r2SCAN with HSE06 band edges predicts that InP(001) covered by Hf₂Cu (remark: this method failed its lab check) has an electron injection barrier of 0.42 eV and a hole injection barrier of 0.91 eV.
rVV10 predicts that C₈H₁₀ [#14] has an atomic volume of 8 Å³ per atom. Experimentally, C8H10 (P21/c) has a volume of 9.18 Å³/atom (160 K, diffraction).
r²SCAN gives Ti3NbMn [C2/m] an elastic stiffness constant C11 of 228 GPa, an elastic stiffness constant C12 of 99.7 GPa, an elastic stiffness constant C13 of 108 GPa, an elastic stiffness constant C22 of 256 GPa, an elastic stiffness constant C23 of 103 GPa and an elastic stiffness constant C33 of 202 GPa.
r2SCAN shifted to the HSE06 gap predicts that Gd(CN₂)Cl [#11] has a principal refractive index at 589 nm (axis inclined 19° to c) of 1.93, an index of refraction along b at a wavelength of 589 nm of 1.94 and a n(589 nm) at 10° from the a axis of 2.38.